compound  symmetry  case  functional  remark  result  experiment
Sr3ZnSb2O9  P-3m1  -  r²SCAN+SOC  -  intrinsic electrical conductivity divided by the relaxation time at 900 K 0.0012 ×10¹⁸ per Ω m s  -
Pd9InSb2  P4/mmm  -  r2SCAN  -  volume per atom 16.1 Å3/atom  -
Ag3MnF7  P4/mbm  -  r²SCAN+rVV10  -  computed bandgap energy 1.84 eV  -
Bi2CoMnO6  C2/c  -  r²SCAN+U  -  modulus of elasticity in shear 63.9 GPa; elastic modulus (E) 165 GPa; Poisson's ratio 0.29; D_calc 8.74 g/cm^3; bulk modulus under hydrostatic loading 128 GPa; universal elastic anisotropy (A_U) 0.18  -
In4GeSe4  Pa-3  -  r²SCAN+rVV10  -  bulk/shear modulus ratio 1.99; longitudinal wave speed c_L 3.13 km s⁻¹; S-wave velocity V_S 1.72 km s⁻¹; v_m 1.91 km s⁻¹; T_Debye 189 K; amorphous limit of the lattice thermal conductivity 0.40 W m-1 K-1  -
Cs2Hg3S4  Ibam  -  B3LYP  -  computed minimum direct band gap 3.01 eV  band gap = 2.8 eV
Co2FeAl  P4/mmm  -  r2SCAN  -  unscreened Drude ħω_p 4.59 eV; minimum unscreened plasma energy over polarizations 4.53 eV; energy of the lowest plasmon mode 17.84 eV; solar-weighted absorptance of an optically thick sample 44 %; T_vis of a 10 nm film 18 %; spectral width of the indefinite-permittivity range 0.00 eV  -
SnSi6  P2_1/m  -  r2SCAN  -  volume per atom 21.7 Å3/atom  -
CdScInCl6  P312  -  HSE06  -  computed minimum direct band gap 3.38 eV; computed SOC-corrected band gap 3.37 eV  -
(010) TiGa2F8 surface  C2/m  3.4 Å thick  HSE06  -  computed lowest direct band-gap energy E_dir 3.797 eV  -
(10-10) TaRu3 surface  P-6m2  outermost layer 2 Ru, subsurface TaRu  r2SCAN  -  work function 4.81 eV  -
Sc5W2C7  Cmmm  -  r²SCAN+rVV10  -  bulk modulus B 187 GPa  -
W(100)–GeSe monolayer interface  -  -  r²SCAN+rVV10 with HSE06 band edges  the sheet didn't stay whole; this method failed a lab check: a barrier's change between two contacts, against spectra  barrier height Φ_Bn 0.933 eV; barrier height Φ_Bp 0.937 eV  -
RuAu2Zn5  I4/mmm  -  r2SCAN  -  lightness (L*) 75; CIELAB a* 2; CIELAB b* -2; CIELAB chroma 2  -
FePt3Ni3  R3m  -  BEEF-vdW  doubtful: it includes the strain energy of another functional's geometry  formation energy from the elements 0.01 eV/atom  -
Rb2ThMo3O12  C2/c  -  r2SCAN  -  computed minimum direct band gap 4.00 eV; computed SOC-corrected band gap 3.99 eV  -
Mn2RuZnN  P4/mmm  -  r2SCAN  -  unscreened Drude ħω_p 3.21 eV; minimum unscreened plasma energy over polarizations 2.94 eV; energy of the lowest plasmon mode 13.72 eV; solar-weighted absorptance of an optically thick sample 48 %; T_vis of a 10 nm film 22 %; spectral width of the indefinite-permittivity range 0.00 eV  -
TaGe2  P6_222  -  r2SCAN  -  elongation of the equilibrium crystal shape 1.12; flatness of the Wulff polyhedron 1; Wulff area fraction of the main facet family 48 %; surface energy weighted by Wulff facet area fractions 1.49 J/m2; energy of formation of a 5 nm nanocrystal -0.010 eV/atom; equilibrium crystal shape (ECS) sphericity Ψ 0.96  -
V3MoMn2  P4/mmm  -  r2SCAN  -  ε″ (interband, 0.5 eV) 75; ε″ (interband, 0.75 eV) 42; ε″ (interband, 1 eV) 39; ε″ (interband, 1.25 eV) 44; ε″ (interband, 1.5 eV) 39; ε″ (interband, 2 eV) 29  -
V8GaC4  C2/m  (010) surface, ending in V8GaC4 over V8GaC4  r2SCAN  -  tensile surface stress τ averaged over in-plane directions -0.1 N/m  -
C13H12F3NO2  P2_1  -  r²SCAN+rVV10 shifted to the HSE06 gap  -  direct absorption onset at α = 1 μm⁻¹ 4.47 eV; computed blueshift of the absorption onset from the bandgap 0.07 eV; direct absorption onset at α = 10 μm⁻¹ 4.50 eV; α_direct at λ = 589 nm 0.00 per μm; maximum theoretical PV efficiency for a 0.5-micrometer-thick absorber (direct absorption only) 0.0 %  -
MgIr4B4  P4_2/nmc  -  r2SCAN  -  electric field gradient V_zz at Mg -2.65 ×10²¹ V/m²; η_Q(Mg) 0.00; size of the Mg NMR quadrupolar coupling C_Q 12.7 MHz; highest-frequency Mg NQR line 3.82 MHz; electric field gradient V_zz at B 0.63 ×10²¹ V/m²  -
γ-Ca2SiO4  -  lithium-for-calcium substitution (Li_Ca), Wyck. 4a, frac. coords. 0 0 0  r²SCAN with HSE06 band edges  further charges may be stable  emission linewidth at room temperature for electron capture by the 0 charge state 0.74 eV  -
V5Ga4  I4/mmm  -  r2SCAN  -  3d-projected electron count per V site in the occupied bands 4.0; centre of gravity of the occupied V 3d states with respect to the Fermi energy -1.61 eV; 4s-projected electron count per Ga site in the occupied bands 1.1; centre of gravity of the occupied Ga 4s states with respect to the Fermi energy -7.13 eV; 4p-projected electron count per Ga site in the occupied bands 2.4; centre of gravity of the occupied Ga 4p states with respect to the Fermi energy -3.78 eV  -
Sc5IrZn4  P4/mmm  -  r2SCAN  -  real part of the dielectric function at 633 nm -0.86; imaginary part of the dielectric function at 633 nm 15  -
Hf7ZrO16  I-4m2  -  r2SCAN  -  largest electro-optic tensor element r_ij 0.22 pm/V; largest EO figure of merit n³r 2.30 pm/V; max. EO figure of merit n³r/ε_r (ε_r parallel to the field) 0.11 pm/V  -
SrRh2P2  I4/mmm  -  r2SCAN  -  unscreened Drude ħω_p 4.32 eV; minimum unscreened plasma energy over polarizations 3.98 eV; energy of the lowest plasmon mode 17.27 eV; solar-weighted absorptance of an optically thick sample 50 %; T_vis of a 10 nm film 41 %; spectral width of the indefinite-permittivity range 0.00 eV  -
Mg5Ag4Zn  P4/mmm  -  r2SCAN  -  mean Mg Bader volume 6.3 Å³; mean Ag Bader volume 29.8 Å³; mean Zn Bader volume 28.1 Å³  -
Ti  Fmmm  -  r2SCAN  -  lightness (L*) 73; CIELAB a* 6; CIELAB b* -3; CIELAB chroma 6  -
CoGa2GeO6  C2/c  -  r²SCAN+U  -  average cobalt spin moment with its induced spin polarisation included 3 μB  -
Rb2ZrCl2Br4  C2/m  +2% uniaxial strain along [010]  SCAN  -  computed lowest direct band-gap energy E_dir 3.314 eV  -
Y2ZnS4  Pnma  yttrium antisite on the zinc site (Y_Zn), growth conditions giving the lowest defect formation energy  r²SCAN with HSE06 band edges  -  E_form at the VBM (q = +1) -1.09 eV  -